Computed values

DFT-HSE06 predicts that an Ag interstitial defect (Ag_i) in Ga–O glass (40 at.% Ga and 60 at.% O) (remark: this method missed its lab check; a learned potential made the glass; often inside a band) has a trap level σ over sites (vertical transition +1 → +2, energies from Ev) of 0.06 eV. Boltzmann equation in PET-MAD, on a structure that the potential relaxed and DFT didn't gives cubic ScAs [No. 225] (temperature: 300) a κC/(κP + κC) at room temperature (phonon BTE, ML potential) of 0.00 %, a 4ph share of the total scattering rate of heat-carrying phonons at room temperature (phonon BTE with an ML potential) of 23.0 %, a phonon mean free path at 50% cumulative lattice thermal conductivity at room temperature (BTE, machine-learning potential) of 33.6 nm, a MLIP lattice thermal conductivity in the a direction at room temperature from the phonon BTE of 24.67 W m-1 K-1, a lattice thermal conductivity κb at room temperature from BTE calculations with an ML potential of 24.67 W m-1 K-1 and a c-axis κ_lat at room temperature from Boltzmann transport with a machine-learned force field of 24.67 W m-1 K-1. r2SCAN+rVV10 gives orthorhombic ScZnCsSe3 [No. 63] an energy separation between the two highest valence bands of 0.02 eV. DFT-r2SCAN predicts that PdNiSn [P-62m] has a cell length a of 7.081 angstrom, a c-axis lattice parameter of 3.242 angstrom, a D_calc of 10.04 g/cc, an average nearest-neighbor distance ⟨dNN⟩ of 2.597 angstrom and a shortest interatomic contact of 2.551 angstrom. HSE06, corrected for spin-orbit coupling gives double perovskite TaAlCa2O6 a theoretical band gap of 5.8 eV. DFT-r2SCAN gives hexagonal Nb10BaSiO19 [No. 173] a me* of 11.00 m_e. DD-RSH-CAM predicts that a Si interstitial (Si_i) in orthorhombic BaSiN2 [No. 64] (remark: further charges may be stable) has a (4+/3+) CTL above the VBM of 0.86 eV, a (4+/3+) CTL below the CBM of 3.94 eV, a (3+/2+) CTL above the VBM of 1.28 eV, a (3+/2+) CTL below the CBM of 3.51 eV, a (2+/+) CTL above the VBM of 1.73 eV and a (2+/+) CTL below the CBM of 3.07 eV. r2SCAN with HSE06 band edges gives a S interstitial (S_i) in orthorhombic ordered MgSe0.8S0.2 [No. 71] (at the defect's most favorable μ limit) a formation energy ΔEf with the Fermi level at the center of the bandgap of 1.87 eV. DFT-r2SCAN gives Sc3BO6 [Cmc21] a powder d_eff of 1.66 pm/V, a max. d_SHG (all polarizations parallel) of 2.75 pm/V and a Miller's ratio of 0.048 pm/V. DFT-HSE06 gives orthorhombic ordered Ti0.5Zr0.5B [No. 38] a N(E) within ~0.2 eV of EF of 0.428 states/eV per atom and an avg. Fermi velocity vF of 4.845 10⁵ m/s. DFT-r2SCAN predicts that a W dopant on a Hf site (WHf) in tetragonal AlHf2Ge4 [No. 115] (1-in-8 replacement) has a cell length a of 3.723 angstrom, a c-axis lattice parameter of 9.237 angstrom, an average distance from the dopant site to its 10 nearest neighbors of 2.790 angstrom and an atomic volume change ΔΩ/Ω0 of -1.802 %. DFT-r2SCAN gives the B 1s core level of Ru2B3 [P63/mmc] (reference: ZrB2, in space group 191) a core-level binding energy referenced to the Fermi level of 188.25 eV, a shift in binding energy of 0.35 eV, an initial-state contribution to the core-level shift of 0.57 eV and a final-state screening contribution to the chemical shift of -0.21 eV. AM05 gives a (110) film of PtCo2 (thickness ≈ 7 Å, indexed as {100} in the underlying cubic cell, Ni substituted for the outermost Co) a N(E) within ~0.2 eV of EF of 1.353 states/eV per atom, a spin polarisation near the Fermi level of -57.62 % and a maximum local spin moment of 1.772 Bohr magnetons. DFT-r2SCAN predicts that hexagonal Ni2Ag3O4 [No. 194] has a μ_Ni of 0.97 Bohr magnetons. DFT-r2SCAN gives trigonal La3As2Bi [No. 164] a formation energy per atom of -1.6 eV atom⁻¹. DFT-PBEsol gives orthorhombic NiCrW [No. 74] (+1% isotropic strain within the (010) plane) a N(E) within ~0.2 eV of EF of 1.139 states/eV per atom, an E_strained − E_unstrained of 3.279 meV atom⁻¹ and a mean biaxial stress (tension positive) of 4.301 GPa. r2SCAN+rVV10 gives Ag(001) bonded to β-YF3-type YF3(010) (remark: this method failed a lab check: a work of adhesion's change between two substrates) a reversible work per unit area to separate the interface into two free surfaces of 0.38 J/m^2, a min(W_sep, 2γ_metal) of 0.38 J/m^2 and a contact angle of 135 degrees. r2SCAN+rVV10 gives hexagonal ordered Ga0.5Al0.5Te [No. 187] a formation energy per atom of -0.4 eV atom⁻¹. AM05 predicts that cubic AuPt6Sb [No. 225] has a theoretical band gap of 0.0 eV. DFT-r2SCAN gives the (100) surface of Ca3Ag3Al [C2/m] (ending in Ca over Ag) an E_surf of 0.8 J/m^2. mBEEF gives K2MoBr5I [I4mm] a maximum local spin moment of 1.783 Bohr magnetons. DFT-r2SCAN predicts that MnNi5Pt2 [Pbam] has a saturation magnetization of 0.99 T and a DOS spin polarization at EF of -63 %. HSEsol gives tetragonal MoSrO4 a V/N of 14 Å³/atom. In the lab, it shows a volume of 14.59 Å³/atom (diffraction). DFT-HSE06 predicts that the (100) surface of GeVTe6 [C2/m] (ending in 2 Te over 2 Te and Te, from the bulk band edges) has a CBM depth below vacuum of 4.4 eV.